Simulation summary

Task: estimate the DFT (PBE) result for rhombohedral Sb (at a pressure of 1 GPa).
Answer: V/N 31 Å^3/atom
In experiments on Sb (R-3m) at ambient pressure, the volume is 29.96 Å³/atom (4 K, diffraction).

Q: What does DFT (r2SCAN) give for DyBO3 in #167 (remark: 4f moments left out)?
A: The total magnetic moment per atom is 0.0 Bohr magnetons per atom.

Q: What does DFT (PBEsol) give for a two-dimensional structure of Sn3GeSSe7 (+1% in-plane biaxial strain)?
A: The directionally averaged hole effective mass (harmonic mean) is 0.346 mₑ, the energy relative to the unstrained structure is 1.879 meV per atom and the average in-plane stress (tensile positive) is 0.828 N/m.

Q: What does r2SCAN+rVV10 give for the magnesium arsenide MgAs in #216?
A: The minimum plasma energy over polarizations is 4.34 eV, the solar-weighted absorptance of a planar surface is 40 %, the −ε_1/ε_2 at 633 nm is 1.49, the reflectance (633 nm) is 63 %, the T_vis (daylight, 10 nm thick film) is 78 % and the ΔR between polarizations at 633 nm is 0 points.

Task: estimate the DFT (r2SCAN) result for Mn3Ni5As4 in Pm.
Answer: maximum on-site magnetic moment 3.79 μ_B, μ_0M 0.00 T, unsigned degree of spin polarisation at E_F 0.0 % and ferromagnetic stabilization energy relative to the lowest competing magnetic order -12 meV per magnetic atom

Task: estimate the DFT (PBE) result for the yttrium gallium nitride YGaN2 in #115 (remark: without LO-TO splitting).
Answer: maximum zone-center phonon frequency (no LO-TO splitting) 583 cm⁻¹

Q: What does PBEsol+DMFT at 600 K, paramagnetic give for the strontium iron oxide Sr9FeO10 in #47 (double counting: following, kelvin: 600)?
A: The paramagnetic DMFT band gap is 1.6 eV, the DMFT long-time local moment along one axis in the paramagnetic state, maximum over sites is 3.8 μ_B and the largest instantaneous local magnetic moment along one axis from DMFT is 3.84 μ_B.

Task: estimate the DFT (r2SCAN) result for the tungsten iron boride WFeB in #62.
Answer: enthalpy of formation -0.3 eV atom⁻¹

Q: What does DFT (r2SCAN) give for the lithium silver boride Li4AgB4 in #164?
A: The enthalpy of formation is -0.2 eV atom⁻¹.

Task: estimate the DFT (r2SCAN) result for Pb2ZrTiO6 in P4mm.
Answer: average electron effective mass 1.00 mₑ

Q: What does rev-vdW-DF2 give for a two-dimensional structure of orthorhombic GeS in #62 (1L)?
A: The enthalpy of formation is -0.3 eV atom⁻¹.

Task: estimate the r2SCAN0 result for the scandium indium fluoride ScInF6 in #87.
Answer: total magnetic moment per atom 0.0 Bohr magnetons per atom

Task: estimate the PET-OMat-S (machine-learned potential) result for a substitutional Rb impurity at the K site in ordered K0.4Na0.6Br in I4/mmm, #139 (1/10 substitution).
Answer: substitutional energy 0.1 eV

Q: What does DFT (r2SCAN) give for Lu4Ir7Si6 in Im-3m?
A: The density is 13.53 g cm⁻³, the signed distance to the hull of all other phases (positive above) is -1 meV per atom, the energy of cohesion is 6.72 eV atom⁻¹ and the DOS(E_F) is 0.31 per eV per atom.

Q: What does DFT (r2SCAN) give for TiAlSi in Cmcm?
A: The incompressibility is 128 GPa.

Q: What does DFT (r2SCAN) give for Cd2SiO4 in Fddd?
A: The density is 6.01 g cm⁻³, the signed distance to the hull of all other phases (positive above) is -13 meV per atom and the energy of cohesion is 4.65 eV atom⁻¹.

Q: What does PET-OMAD-S (machine-learned potential) give for WSiN2 in P3m1 (remark: without LO-TO splitting)?
A: The maximum zone-center phonon frequency (no LO-TO splitting) is 992 cm⁻¹.

Task: estimate the HSE06 with spin-orbit coupling result for Tl2PbGeI6 in #146.
Answer: HSE06+SOC band gap 1.27 eV, VBM spin splitting (HSE06) 16 meV, Rashba parameter at the valence band maximum (HSE06) 0.57 eV Å, HSE06 VB-edge uniaxial spin fraction 50 %, overall proportion of VBM spin polarization along one axis from HSE06 50 % and conduction-band split-off energy (HSE06) 0.905 eV

Task: estimate the hybrid DFT (HSE06) result for the rubidium lead oxide Rb2PbO3 in #36.
Answer: computed minimum direct band gap 2.82 eV

Task: estimate the DFT (r2SCAN) result for intermetallic MoNi5Al6 in #123.
Answer: density 6.21 g cm⁻³, signed distance to the hull of all other phases (positive above) 44 meV per atom, energy of cohesion 4.78 eV atom⁻¹ and DOS(E_F) 0.36 per eV per atom

Q: What does hybrid DFT (HSE06) give for the tin oxide SnO2 in #12?
A: The enthalpy of formation is -1.5 eV atom⁻¹.
In experiments on SnO2 (tetragonal, P42/mnm), the formation enthalpy is -580.7 kJ/mol (298 K).

Q: What does DFT (PBEsol) give for Mg4Ni3AgSb4 in P-43m?
A: The Hill-averaged shear modulus G_H is 44.19 GPa, the VRH-averaged elastic modulus E is 113.1 GPa, the maximum zone-centre vibrational frequency of the computational cell is 268.2 cm⁻¹, the ΔH_mix relative to MgNiSb (F-43m) and MgAgSb (F-43m) is -2.432 meV per atom, the ν (Hill average) is 0.280 and the longitudinal wave velocity of the polycrystalline aggregate is 4.795 km s⁻¹.

Task: estimate the LAK result for zinc-blende AlP in #216 (+2% [111] uniaxial strain).
Answer: V/N 21 Å^3/atom

Task: estimate the HSEsol result for the sodium lithium aluminum telluride NaLiAl2Te4 in #121.
Answer: enthalpy of formation -0.8 eV atom⁻¹

Q: What does PBE+D3(BJ) give for CuAu-type InGaP2?
A: The V/N is 23 Å^3/atom.

Task: estimate the DFT (PBEsol) result for hcp Cd.
Answer: incompressibility 55 GPa
Measurements on it find a bulk modulus of 47.7 GPa.

Q: What does r2SCAN+U+rVV10 give for AgFeBr4 in P-42c?
A: The maximal altermagnetic spin-splitting energy is 0.38 eV, the average AM spin splitting is 0.052 eV and the energy gain of the most stable altermagnetic configuration over the lowest non-altermagnetic one is 1.3 meV per magnetic atom.

Task: estimate the r2SCAN+rVV10 result for CaHF in #62.
Answer: total magnetic moment per atom 0.0 Bohr magnetons per atom

Task: estimate the DFT (PBEsol) result for the (100) facet of Ga2AlSbAs2 in #119 (6.2 Å thin film).
Answer: computed energy gap 0.0 eV

Q: What does DFT (r2SCAN) give for K3SbO4 in #13?
A: The V/N is 16 Å^3/atom.

Task: estimate the DFT (r2SCAN) result for beta-KBH4.
Answer: density 1.25 g cm⁻³ and energy of cohesion 3.19 eV atom⁻¹
As measured, KBH4 (Fm-3m) has a density of 1.178 g/cm³.

Task: estimate the DFT (r2SCAN) result for the magnesium iron oxide MgFe3O6 in #146.
Answer: density 4.83 g cm⁻³, signed distance to the hull of all other phases (positive above) 41 meV per atom, energy of cohesion 5.11 eV atom⁻¹ and DOS(E_F) 0.35 per eV per atom